Calculations on Be4CuO5 in No. 115 with r2SCAN+U yield a mean atomic volume of 7.6 A^3/atom.

With r²SCAN, we obtain for Pt2Ta in No. 63 a mean atomic volume of 16.1 A^3/atom. In experiments on it, the volume is 15.90 Å³/atom (diffraction).